Simulation summary

With r2SCAN+rVV10, we obtain for ordered Bi2Te2.5S0.5 (space group Cm) a lattice thermal conductivity along a at 300 K by the Boltzmann equation in r2SCAN of 0.48 W/(m K), a lattice thermal conductivity along b at 300 K by the Boltzmann equation in r2SCAN of 1.42 W/(m K), a lattice thermal conductivity along c at 300 K by the Boltzmann equation in r2SCAN of 1.35 W/(m K), a free path beyond which half of the heat is carried at 300 K by the Boltzmann equation in r2SCAN of 29.3 nm, a mean lattice thermal conductivity with one isotope of each element at 300 K by the Boltzmann equation in r2SCAN of 1.07 W/(m K) and a share of the heat-carrying phonons' scattering that is by four-phonon collisions at 300 K by the Boltzmann equation in r2SCAN of 9.1 %.
Calculations on K2AuP (space group Cmcm) with DFT-r2SCAN yield a lattice thermal conductivity along a at 300 K by the Boltzmann equation in r2SCAN of 1.33 W/(m K), a lattice thermal conductivity along b at 300 K by the Boltzmann equation in r2SCAN of 1.08 W/(m K), a lattice thermal conductivity along c at 300 K by the Boltzmann equation in r2SCAN of 1.05 W/(m K), a free path beyond which half of the heat is carried at 300 K by the Boltzmann equation in r2SCAN of 8.3 nm, a mean lattice thermal conductivity with one isotope of each element at 300 K by the Boltzmann equation in r2SCAN of 1.15 W/(m K) and a share of the heat-carrying phonons' scattering that is by four-phonon collisions at 300 K by the Boltzmann equation in r2SCAN of 14.6 %.
With DFT-r2SCAN, we obtain for NdMoO4Br (space group P-1) a lattice thermal conductivity along a at 300 K by the Boltzmann equation in r2SCAN of 1.09 W/(m K), a lattice thermal conductivity along b at 300 K by the Boltzmann equation in r2SCAN of 0.89 W/(m K), a lattice thermal conductivity along c at 300 K by the Boltzmann equation in r2SCAN of 1.21 W/(m K), a free path beyond which half of the heat is carried at 300 K by the Boltzmann equation in r2SCAN of 7.3 nm, a mean lattice thermal conductivity with one isotope of each element at 300 K by the Boltzmann equation in r2SCAN of 1.13 W/(m K) and a share of the heat-carrying phonons' scattering that is by four-phonon collisions at 300 K by the Boltzmann equation in r2SCAN of 25.0 %.
With r2SCAN+rVV10, we obtain for chalcopyrite copper gallium telluride a lattice thermal conductivity along a at 300 K by the Boltzmann equation in r2SCAN of 13.21 W/(m K), a lattice thermal conductivity along b at 300 K by the Boltzmann equation in r2SCAN of 13.21 W/(m K), a lattice thermal conductivity along c at 300 K by the Boltzmann equation in r2SCAN of 13.17 W/(m K), a free path beyond which half of the heat is carried at 300 K by the Boltzmann equation in r2SCAN of 200.2 nm, a mean lattice thermal conductivity with one isotope of each element at 300 K by the Boltzmann equation in r2SCAN of 13.47 W/(m K) and a share of the heat-carrying phonons' scattering that is by four-phonon collisions at 300 K by the Boltzmann equation in r2SCAN of 15.3 %. In experiments on it, the thermal conductivity is 5.5 W/(m K) (polycrystal, 97% dense, 300 K, absolute steady-state method) and the thermal conductivity is 6.7 W/(m K) (300 K, less the electrons' part, lattice part).
Calculations on Ca4PdO6 (space group R-3c) with DFT-r2SCAN yield a lattice thermal conductivity along a at 300 K by the Boltzmann equation in r2SCAN of 3.45 W/(m K), a lattice thermal conductivity along b at 300 K by the Boltzmann equation in r2SCAN of 3.45 W/(m K), a lattice thermal conductivity along c at 300 K by the Boltzmann equation in r2SCAN of 5.44 W/(m K), a free path beyond which half of the heat is carried at 300 K by the Boltzmann equation in r2SCAN of 14.3 nm, a mean lattice thermal conductivity with one isotope of each element at 300 K by the Boltzmann equation in r2SCAN of 4.13 W/(m K) and a share of the heat-carrying phonons' scattering that is by four-phonon collisions at 300 K by the Boltzmann equation in r2SCAN of 9.5 %.
With DFT-r2SCAN, we obtain for K2ThTe3 (space group C2/m) a lattice thermal conductivity along a at 300 K by the Boltzmann equation in r2SCAN of 1.38 W/(m K), a lattice thermal conductivity along b at 300 K by the Boltzmann equation in r2SCAN of 1.09 W/(m K), a lattice thermal conductivity along c at 300 K by the Boltzmann equation in r2SCAN of 0.78 W/(m K), a free path beyond which half of the heat is carried at 300 K by the Boltzmann equation in r2SCAN of 18.5 nm, a mean lattice thermal conductivity with one isotope of each element at 300 K by the Boltzmann equation in r2SCAN of 1.06 W/(m K) and a share of the heat-carrying phonons' scattering that is by four-phonon collisions at 300 K by the Boltzmann equation in r2SCAN of 10.7 %.
Calculations on Ag2ZnSiTe4 (space group I-4) with DFT-r2SCAN yield a lattice thermal conductivity along a at 300 K by the Boltzmann equation in r2SCAN of 1.28 W/(m K), a lattice thermal conductivity along b at 300 K by the Boltzmann equation in r2SCAN of 1.28 W/(m K), a lattice thermal conductivity along c at 300 K by the Boltzmann equation in r2SCAN of 1.20 W/(m K), a free path beyond which half of the heat is carried at 300 K by the Boltzmann equation in r2SCAN of 60.2 nm, a mean lattice thermal conductivity with one isotope of each element at 300 K by the Boltzmann equation in r2SCAN of 1.27 W/(m K) and a share of the heat-carrying phonons' scattering that is by four-phonon collisions at 300 K by the Boltzmann equation in r2SCAN of 23.5 %.
Calculations on CrTiVSe4 (space group Cm) with DFT-r2SCAN (remark: without scattering by spins) yield a lattice thermal conductivity along a at 300 K by the Boltzmann equation in r2SCAN of 5.08 W/(m K), a lattice thermal conductivity along b at 300 K by the Boltzmann equation in r2SCAN of 7.08 W/(m K), a lattice thermal conductivity along c at 300 K by the Boltzmann equation in r2SCAN of 5.66 W/(m K), a mean lattice thermal conductivity with one isotope of each element at 300 K by the Boltzmann equation in r2SCAN of 6.18 W/(m K) and a lattice thermal conductivity in its best direction at 300 K by the Boltzmann equation in r2SCAN of 7.08 W/(m K).